Simulation summary

## orthorhombic BaMg2MnSe4 (Cmcm)
r²SCAN+rVV10 results
calculated minimum direct band gap: 1.96 eV

## spinel CdSc2S4, on the r2SCAN structure
G0W0 from PBE results
calculated minimum direct band gap: 2.28 eV
observed: band gap 2.3 eV (spinel)

## monoclinic Ca5Ge2N6 (C2/c)
hybrid DFT (HSE06) results
calculated minimum direct band gap: 3.36 eV
calculated electronic band gap Eg with SOC included: 3.19 eV
ρ: 3.64 g/cm^3
signed distance to the hull of all other phases (positive above): 14 meV per atom

## orthorhombic BaZn4O5 (Pmn2_1)
DFT (r2SCAN) results
calculated minimum direct band gap: 1.47 eV

## LiCuGa2Te4 (I-4)
hybrid DFT (HSE06) results
calculated minimum direct band gap: 1.81 eV
ρ: 5.22 g/cm^3
signed distance to the hull of all other phases (positive above): 6 meV per atom

## rhombohedral K6PuO6 (R-3)
hybrid DFT (HSE06) results
calculated minimum direct band gap: 2.77 eV

## cubic Cs4PbNp3O12 (Im-3m)
hybrid DFT (HSE06) results
calculated minimum direct band gap: 3.38 eV

## rock salt LaP
hybrid DFT (HSE06) results
calculated minimum direct band gap: 0.49 eV

## orthorhombic Na2V3O5(PO4)2 (Pccn)
hybrid DFT (HSE06) results
calculated minimum direct band gap: 2.54 eV

## honeycomb Li2IrO3
RPBE results
calculated minimum direct band gap: 0.26 eV
observed: band gap 0.34 eV (optical conductivity onset)

## Cd5(BO3)3F (Cm)
GW (G0W0 from r²SCAN) results
calculated minimum direct band gap: 4.10 eV
quasiparticle residue at the top of the valence band: 0.78
quasiparticle renormalization factor Z at the CBM: 0.85
calculated electronic band gap Eg with SOC included: 4.00 eV
calculated min. direct gap (incl. SOC): 4.09 eV

## CuMoTeO6 (P-421m)
hybrid DFT (HSE06) results
calculated minimum direct band gap: 2.87 eV
calculated electronic band gap Eg with SOC included: 2.78 eV

## monoclinic Ac2FeInO6 (C2/m)
hybrid DFT (HSE06) results
calculated minimum direct band gap: 3.45 eV
calculated electronic band gap Eg with SOC included: 3.44 eV

## trigonal CaMnBeP2 (P-3m1)
hybrid DFT (HSE06) results
calculated minimum direct band gap: 1.39 eV

## cubic ordered Cd0.25Zn0.75Te (P-43m)
hybrid DFT (HSE06) results
calculated minimum direct band gap: 2.04 eV

## Ag2GeO3 (Cmc21)
hybrid DFT (HSE06) results
calculated minimum direct band gap: 1.57 eV
calculated electronic band gap Eg with SOC included: 1.18 eV
observed: Ag2GeO3 (phase not stated): band gap 1.8 eV

## triclinic C8H8AgN3O3 (P-1)
hybrid DFT (HSE06) results
calculated minimum direct band gap: 3.81 eV
calculated electronic band gap Eg with SOC included: 3.79 eV

## tetragonal AgCuFe2Te4 (I-4)
hybrid DFT (HSE06) results
calculated minimum direct band gap: 1.09 eV
calculated electronic band gap Eg with SOC included: 0.91 eV

## monoclinic LaSBr (P2_1/c)
hybrid DFT (HSE06) results
calculated minimum direct band gap: 3.71 eV
calculated electronic band gap Eg with SOC included: 3.64 eV

## K3Tb3HfS8 (R-3m)
hybrid DFT (HSE06) results
remark: 4f levels left out
calculated minimum direct band gap: 2.83 eV
calculated electronic band gap Eg with SOC included: 2.76 eV
calculated min. direct gap (incl. SOC): 2.76 eV

## orthorhombic CsAsS3 (Immm)
hybrid DFT (HSE06) results
calculated minimum direct band gap: 2.41 eV

## OsSbTe (P21/c)
hybrid DFT (HSE06) results
calculated minimum direct band gap: 1.97 eV

## La3Re2O9 (P-1)
DFT (r2SCAN) results
calculated minimum direct band gap: 0.52 eV
calculated electronic band gap Eg with SOC included: 0.43 eV

## hexagonal In3TeSe2 (P6_3cm)
hybrid DFT (HSE06) results
calculated minimum direct band gap: 0.91 eV
calculated electronic band gap Eg with SOC included: 0.85 eV

## triclinic RbBiCuBr6 (P1)
hybrid DFT (HSE06) results
calculated minimum direct band gap: 1.87 eV

## defect stannite HgIn2Te4
r²SCAN0 results
calculated minimum direct band gap: 2.08 eV
observed: band gap 0.9 eV (defect stannite, single crystal, 300 K, direct, E perpendicular to c, electroreflectance)

## monoclinic RbNa2GaI4 (P2/m)
r²SCAN+rVV10 results
calculated minimum direct band gap: 3.32 eV
calculated electronic band gap Eg with SOC included: 3.11 eV

## Y6MgSi2Se14 (P3)
DFT (r2SCAN) results
calculated minimum direct band gap: 2.44 eV

## orthorhombic YAgSe2 (P2_12_12_1)
GW (G0W0 from r²SCAN) results
calculated minimum direct band gap: 2.36 eV
quasiparticle residue at the top of the valence band: 0.77
quasiparticle renormalization factor Z at the CBM: 0.79
calculated electronic band gap Eg with SOC included: 2.36 eV
calculated min. direct gap (incl. SOC): 2.36 eV

## YCoWO6 (Pna21)
hybrid DFT (HSE06) results
calculated minimum direct band gap: 3.19 eV
calculated electronic band gap Eg with SOC included: 3.14 eV

## tetragonal perovskite PbTiO3
GW (G0W0 from r²SCAN) results
calculated minimum direct band gap: 4.30 eV
quasiparticle residue at the top of the valence band: 0.77
quasiparticle renormalization factor Z at the CBM: 0.74
calculated electronic band gap Eg with SOC included: 3.48 eV
calculated min. direct gap (incl. SOC): 4.01 eV

## rhombohedral Bi2Se3 (R-3m)
GW (G0W0 from r²SCAN) results
calculated minimum direct band gap: 0.85 eV
quasiparticle residue at the top of the valence band: 0.76
quasiparticle renormalization factor Z at the CBM: 0.79
observed: band gap 0.27 eV (tetradymite, 298 K)